Computed values

With DFT (r2SCAN), we obtain for Al<sub>2</sub>InP<sub>3</sub> in Cc (at 600 kelvin) a phonon thermal conductivity (κ<sub>ph</sub>) of 11 W m⁻¹ K⁻¹, a κ<sub>L</sub> (isotopically pure) of 11 W m⁻¹ K⁻¹, a lattice thermal conductivity at a grain size of 100 nm of 4.4 W m⁻¹ K⁻¹, a thermal diffusivity due to phonons of 5.9 mm²/s, a constant-volume volumetric heat capacity ρc_v of 1.80 MJ/(m³ K) and a mode-heat-capacity-weighted average anharmonic linewidth as a percentage of frequency of 1.1.
Calculations on ScAgP<sub>2</sub>O<sub>7</sub> in C2 (at 300 kelvin) with DFT (r2SCAN) yield a lattice thermal conductivity along the a axis of 2.7 W m⁻¹ K⁻¹.
Calculations on Al<sub>10</sub>MgO<sub>16</sub> in R3m (at 600 kelvin) with DFT (r2SCAN) yield a lattice thermal conductivity along the a axis of 12 W m⁻¹ K⁻¹, a lattice thermal conductivity along the b axis of 12 W m⁻¹ K⁻¹ and a c-axis phonon thermal conductivity k<sub>ph</sub> of 11 W m⁻¹ K⁻¹.
With r²SCAN+U, we obtain for MgZnMnO₄ in Imma, no. 74 (evaluated at temperature T = 600 K) a lattice thermal conductivity along the a axis of 10 W m⁻¹ K⁻¹, a lattice thermal conductivity along the b axis of 7.7 W m⁻¹ K⁻¹ and a c-axis phonon thermal conductivity k<sub>ph</sub> of 8.5 W m⁻¹ K⁻¹.
With r²SCAN+rVV10, we obtain for VK<sub>2</sub>As<sub>2</sub> in Ibam (at 600 kelvin) a phonon thermal conductivity (κ<sub>ph</sub>) of 1.1 W m⁻¹ K⁻¹, a κ<sub>L</sub> (isotopically pure) of 1.1 W m⁻¹ K⁻¹, a lattice thermal conductivity at a grain size of 100 nm of 0.96 W m⁻¹ K⁻¹, a thermal diffusivity due to phonons of 0.78 mm²/s, a constant-volume volumetric heat capacity ρc_v of 1.39 MJ/(m³ K) and a mode-heat-capacity-weighted average anharmonic linewidth as a percentage of frequency of 5.0.
Calculations on NbMg<sub>2</sub>LaN<sub>4</sub> in Pmn2<sub>1</sub> (at 300 kelvin) with DFT (r2SCAN) yield a lattice thermal conductivity along the a axis of 12 W m⁻¹ K⁻¹, a lattice thermal conductivity along the b axis of 5.6 W m⁻¹ K⁻¹ and a c-axis phonon thermal conductivity k<sub>ph</sub> of 8.5 W m⁻¹ K⁻¹.
With DFT (r2SCAN), we obtain for GaScZn<sub>3</sub>O<sub>6</sub> in R3m (at 600 kelvin) a phonon thermal conductivity (κ<sub>ph</sub>) of 8.6 W m⁻¹ K⁻¹, a κ<sub>L</sub> (isotopically pure) of 8.8 W m⁻¹ K⁻¹, a lattice thermal conductivity at a grain size of 100 nm of 6.1 W m⁻¹ K⁻¹, a thermal diffusivity due to phonons of 2.6 mm²/s, a constant-volume volumetric heat capacity ρc_v of 3.37 MJ/(m³ K) and a mode-heat-capacity-weighted average anharmonic linewidth as a percentage of frequency of 3.2.
With r²SCAN+rVV10, we obtain for AlGaBaSe<sub>4</sub> in P4/nbm (at 600 kelvin) a phonon thermal conductivity (κ<sub>ph</sub>) of 1.4 W m⁻¹ K⁻¹, a κ<sub>L</sub> (isotopically pure) of 1.4 W m⁻¹ K⁻¹, a lattice thermal conductivity at a grain size of 100 nm of 1.1 W m⁻¹ K⁻¹, a thermal diffusivity due to phonons of 0.98 mm²/s, a constant-volume volumetric heat capacity ρc_v of 1.42 MJ/(m³ K) and a mode-heat-capacity-weighted average anharmonic linewidth as a percentage of frequency of 3.0.
Calculations on CuCrO2 in P63/mmc (at 300 K) with r²SCAN+U yield a lattice thermal conductivity along the a axis of 64 W m⁻¹ K⁻¹, a lattice thermal conductivity along the b axis of 64 W m⁻¹ K⁻¹ and a c-axis phonon thermal conductivity k<sub>ph</sub> of 88 W m⁻¹ K⁻¹. When CuCrO2 (R-3m) is measured, the thermal conductivity is 5.5 W/(m K) (polycrystal, 300 K).
Calculations on melilite-type Be<sub>2</sub>Ho<sub>2</sub>SiO<sub>7</sub> (at 600 kelvin) with DFT (r2SCAN) yield a phonon thermal conductivity (κ<sub>ph</sub>) of 3.9 W m⁻¹ K⁻¹, a κ<sub>L</sub> (isotopically pure) of 3.9 W m⁻¹ K⁻¹, a lattice thermal conductivity at a grain size of 100 nm of 2.8 W m⁻¹ K⁻¹, a thermal diffusivity due to phonons of 1.1 mm²/s, a constant-volume volumetric heat capacity ρc_v of 3.49 MJ/(m³ K) and a mode-heat-capacity-weighted average anharmonic linewidth as a percentage of frequency of 3.6.